Reported measurements

When LaI (P63/mmc, 4 atoms per cell, diffraction) is measured, the volume of the unit cell is 129.9 Å³.